Simulation summary

Within r2SCAN0, Ba2InSbSe5 (Cmc21) (on the r2SCAN+rVV10 structure) is found to have a theoretical VBM–CBM gap of 2.29 eV. As measured, it has a band gap of 1.92 eV (powder).